Computed values

r2SCAN predicts that tetragonal Co₂UO₆ [P4₂/mnm, no. 136] (spin polarization neglected) has a formation enthalpy of -2.11 eV/atom.
r2SCAN+rVV10 gives K3Cu4S4 [C2/m] a spectral width of the transparent region above the lowest plasmon frequency of 0.04 eV, a width of the spectral range with hyperbolic behavior of 1.20 eV, a chroma in the L*a*b* color space of 3, a color coordinate L* of 48, an a* value of -3 and a b* component in CIE L*a*b* color space of -1.
PBEsol gives cubic ZrAl₃ a crystallographic density Dx of 4.24 g/cc and a density of states at the Fermi level of 0.44 per eV per atom. In experiments on ZrAl3 (tetragonal, I4/mmm), the density is 4.1 g/cm³.
an optimally tuned hybrid with spin-orbit coupling gives sulvanite-type Cu₃NbSe₄ a calculated E_gap of 2.45 eV. Experiment gives Cu3NbSe4 (P-43m) a band gap of 2.13 eV (optical).
PBE predicts that rhombohedral ordered Al₀.₅Ga₁.₅O₃ [R3, no. 146] (+3% (0001) biaxial strain, out-of-plane dimension fixed) has a static dielectric constant κ of 18.5.
MACE-MPA-0 (machine-learned potential) predicts that tetragonal VZr₂CN₂ [I4mm, no. 107] has a lowest optical-branch frequency at the BZ center (negative for an imaginary mode) of 68.31 cm-1.
r2SCAN predicts that Ge2SiO6 [C2] has a cell volume per atom of 13.2 Å³/atom.
r2SCAN gives hexagonal FeZn₃ [P6₃/mmc, no. 194] a crystallographic density Dx of 7.93 g/cc, an E_coh of 2.24 eV/atom and a density of states at the Fermi level of 0.339 per eV per atom.
HSE06 predicts that orthorhombic TlOF [Fddd, no. 70] has a calculated E_gap of 0.65 eV.
r2SCAN gives orthorhombic CuTaS₃ [Pnma, no. 62] (spin polarization neglected) a formation enthalpy of -0.92 eV/atom.
PBEsol predicts that Mg3NF3 [Pm-3m] (+2.4% biaxial strain in the (111) plane) (remark: without LO-TO splitting) has a highest phonon wavenumber at q = 0 (without LO–TO splitting) of 555 cm-1.
r2SCAN+rVV10 predicts that hexagonal K₂ZnPF [P6₃/mmc, no. 194] has a calculated E_gap of 1.57 eV.
PET-OMAD-S (machine-learned potential) predicts that cubic Ca₃Ag [Pm-3m, no. 221] has a formation enthalpy of -0.02 eV/atom.
r2SCAN+rVV10 predicts that monoclinic SiBr₂Cl₄ [C2, no. 5] has a cell volume per atom of 32.2 Å³/atom.
PBEsol predicts that hcp Re [P6₃/mmc, no. 194] has a lowest optical-branch frequency at the BZ center (negative for an imaginary mode) of 91.75 cm-1, an e-ph resistivity at 300 K (I ∥ ab) of 14.25 μΩ cm, a c-axis ρe-ph at 300 K of 10.05 μΩ cm, an electron-phonon coupling parameter of 0.676 and an electron mean free path at 300 K of 5.511 nm. When it is measured, the resistivity is 17.5 μΩ cm (single crystal, in the basal plane, 275 K), the resistivity is 17.63 μΩ cm (hcp, single crystal, along c, 300 K) and the electron–phonon coupling constant is 0.46 (by McMillan's formula).
r2SCAN+U gives cubic MnF₂ [Fm-3m, no. 225] a magnetization M of 0.00 Bohr magnetons per atom.
PBEsol gives NbRuPtTi [P4mm] a cell volume per atom of 15.2 Å³/atom.
r2SCAN+U gives tetragonal RbMnOCl₂ [I4/mcm, no. 140] a crystallographic density Dx of 3.60 g/cc and an energy above the lowest-energy combination of other phases of 218 meV/atom.
r2SCAN predicts that orthorhombic Sc₃Cr₂Si₃ [Cmcm, no. 63] has a calculated E_gap of 0.00 eV.
r2SCAN+D3(BJ) gives a chlorine-on-sulfur substitution (Cl(S)) (site 1 of 3) in trigonal ordered W₀.₅Mo₀.₅S₁.₅Te₀.₅ [P3m1, no. 156] (substituted fraction x = 1/12) a lattice parameter a of 3.262 Å, a lattice constant c of 12.81 Å, a ⟨dNN⟩ (dopant site, 3-fold coordination) of 2.549 Å and a relative change in volume per atom of 0.761 %.
r2SCAN gives cubic Au₃Cd [Pm-3n, no. 223] (spin polarization neglected) a crystallographic density Dx of 15.58 g/cc, an E_coh of 2.89 eV/atom and a density of states at the Fermi level of 0.33 per eV per atom.
r2SCAN gives a neutral missing aluminum atom (v(Al)) in monoclinic Y₂AlSi₂ [C2/m, no. 12] (supercell of 35 atoms) a DOS near EF (about ±0.4 eV) of 0.462 states/eV per atom.
r2SCAN predicts that monoclinic CsBa₂NpO₆ [Pc, no. 7] (spin polarization neglected) has a crystallographic density Dx of 6.49 g/cc and an E_coh of 5.45 eV/atom.
PBE predicts that rhombohedral MgAlCr₂O₆ [R3, no. 146] has a magnetization M of 0.00 Bohr magnetons per atom.